Simulation summary

[r²SCAN+U] Ca4Mn3AlO10 (space group Pm): magnetic moment = 0.2 μB/atom
[r2SCAN] V3CrRu6Zn2 (space group P-3m1): magnetic moment = 0.0 μB/atom
[r2SCAN] Co4Sc4Ge7 (space group I4/mmm, tetragonal): magnetic moment = 0.0 μB/atom
[r²SCAN+rVV10] CrLaSrGeO6 (space group F-43m, cubic): magnetic moment = 0.0 μB/atom
[r2SCAN] Co16Ru47Ge (space group Cm) (remark: the magnetic order is undecided): magnetic moment = 0.0 μB/atom
[r2SCAN] GaRhU (space group P-62m, hexagonal): magnetic moment = 0.7 μB/atom [measured: saturation moment per atom 0.39 μB (1.8 K, spontaneous magnetisation along c)]
[r²SCAN+U] Mo2NbCrO10 (space group Pmc21, orthorhombic): magnetic moment = 0.0 μB/atom
[r2SCAN] UPd2Pb2 (space group I4/mmm): magnetic moment = 0.0 μB/atom